DFT results

Compound  Symmetry  System  Theory  Remark  Result  measured
C2H10As2N2O4  C2/c  -  r²SCAN and r²SCAN+rVV10  -  electronic dielectric constant 2.86; vibrational part of the static dielectric constant 2.90; refractive index n 1.69; linear birefringence 0.105; sub-gap reflectivity R 0.066; electronic contribution to the polarizability 17.6 Å³ per formula unit  -
F-43m TiPtSn(110) on P42/nmc ZrO2(100)  -  -  r²SCAN+rVV10  -  work of separation W_sep 1.81 J/m2; minimum interfacial distance 1.77 Å; interface dipole (ID) 1.63 eV  -
zircon-type holmium vanadate  -  (110) face, 2 O termination above HoV  r2SCAN  4f levels left out  occupied surface-state energy referenced to the valence band top 0.36 eV; tensile surface stress τ averaged over in-plane directions 1.7 N/m  -
palladium(IV) fluoride  Fdd2  -  r2SCAN  signs depend on the cell's orientation  electrooptic constant r51 5.63 pm/V; electrooptic constant r13 4.42 pm/V; electrooptic constant r42 3.89 pm/V; electrooptic constant r23 3.20 pm/V; electrooptic constant r33 -1.34 pm/V  -
EuGe4In2Ir4  I-42m  -  r2SCAN  -  K0 149 GPa  -
SrPd3As2  C2/m  -  r2SCAN  -  Sr 4d projected DOS at the Fermi level (states/eV per Sr atom) 0.24; Pd 4d projected DOS at the Fermi level (states/eV per Pd atom) 0.36; As 4s projected DOS at the Fermi level (states/eV per As atom) 0.034; As 4p projected DOS at the Fermi level (states/eV per As atom) 0.52  -
NiSb on a GaN(000-1) substrate  -  -  r2SCAN  -  interfacial energy per unit area (γ_int) 1.53 J/m2  -
Mg3Al2N4  C2/c  -  r2SCAN  -  highest polar LO phonon frequency 869 1/cm  -
β-Na2S2  P63/mmc  -  PBE  -  cell parameter a 4.512 Å  a = 4.494, c = 10.228 Å (X-ray rotation and powder photographs)
R3m GeTe(11-20) on Ia-3 Gd2O3(110)  -  -  r²SCAN+rVV10  -  work of separation W_sep 0.805 J/m2; minimum interfacial distance 1.85 Å; interface dipole (ID) 2.07 eV  -
BaSn2Zn2  I4/mmm  -  r2SCAN  -  plasma frequency 3.54 eV; RMS Fermi velocity 7.72 ×10⁵ m/s; interconnect figure of merit ρλ 32.4 ×10⁻¹⁶ Ω m²; minimum unscreened plasma frequency 2.72 eV; plasma frequency along the direction where it is highest 3.88 eV; resistivity–mean free path product along the best axis 28.1 ×10⁻¹⁶ Ω m²  -
hexagonal lanthanum(III) oxide  P-3m1  Ge_La–Hf_La  HSE06  the host may rearrange around Ge_La–Hf_La(0)  (+2/0) CTL above the VBM 3.30 eV; (+2/0) CTL below the CBM 2.01 eV  -
wurtzite gallium(III) nitride  P63mc  O_N–F_i  HSE06  O_N–F_i(+2) can rearrange into a lower defect; F_i can rearrange into a lower defect  pair binding energy for p-type limit, EF = Ev (positive if bound) -0.25 eV  -
Ba4SrH4(CN2)3  R-3m  -  PBEsol ΔSCF, scaled to measurement  -  estimated E_abs (Ce³⁺, lowest 4f→5d) 3.11 eV  -
a-WO3  -  point defect Ti_W, mean over sites, Fermi level at the valence band's top, against ω-Ti and bcc W  r2SCAN  the same calculation in HSE06 failed its lab check; a learned potential made the glass  formation energy E^f[X^q] at q = -1 1.72 eV; formation energy E^f[X^q] at q = -2 2.23 eV; formation energy E^f[X^q] at q = -3 5.00 eV  -
Pm-3m Pd3Sn(100) on I4/mmm Ba4As2O(001)  -  -  r²SCAN+rVV10  -  minimum interfacial distance 2.53 Å; interface dipole (ID) 2.59 eV  -
Pt6TaTi  P4/mmm  -  r2SCAN  -  mean Ti spin magnetic moment including the spin polarization it induces 0.73 μB  -
AgAlSeTe  I212121  point defect H_i, in the growth that favours it most  r²SCAN+rVV10 with HSE06 band edges  -  formation energy with the Fermi level at midgap 1.76 eV  -
Cs2RbRh3F12  R-3m  -  r2SCAN  -  average Bader volume of Cs 37.1 Å^3; average Bader volume of Rb 24.5 Å^3; average Bader volume of Rh 12.1 Å^3; average Bader volume of F 14.5 Å^3  -
Cu3O16P4Ti  Pm  -  r2SCAN  -  Cu 3d orbital occupancy per atom 9.1; DOS-weighted average of E − E_VBM over occupied Cu 3d states -2.41 eV; Ti 3d orbital occupancy per atom 1.9; DOS-weighted average of E − E_VBM over occupied Ti 3d states -4.34 eV; P 3p orbital occupancy per atom 1.0; DOS-weighted average of E − E_VBM over occupied P 3p states -5.69 eV  -
CaP6Sr8  R-3  -  r²SCAN+rVV10  -  volume 29.7 Å³/atom  -
Cd2HgS2Te  Cm  -  LDA  -  volume 27.3 Å³/atom  -
In6Mg2Sn  P-1  -  r2SCAN  -  theoretical Eg^SOC 0.00 eV  -
BiCuO2  Immm  point defect P_O, 1 in 16  PBEsol  doubtful: the moment doesn't fit the electron count, so bands are partly filled on this k-mesh  theoretical HOMO-LUMO energy gap ΔEHL 0.000 eV  -